DFT results

Tl2NbO3F (space group I4mm, tetragonal) by HSE06 => computed Eg^dir 3.746 eV, harmonic mean of the directional hole effective masses 0.833 m_e
MgGeN2 (magnesium germanium nitride) (space group P3m1, trigonal), -1% uniaxial strain along [0001] by HSE06 => computed Eg^dir 1.484 eV [observed: MgGeN2 (Pna21): band gap = 4.28 eV (film, optical transmittance)]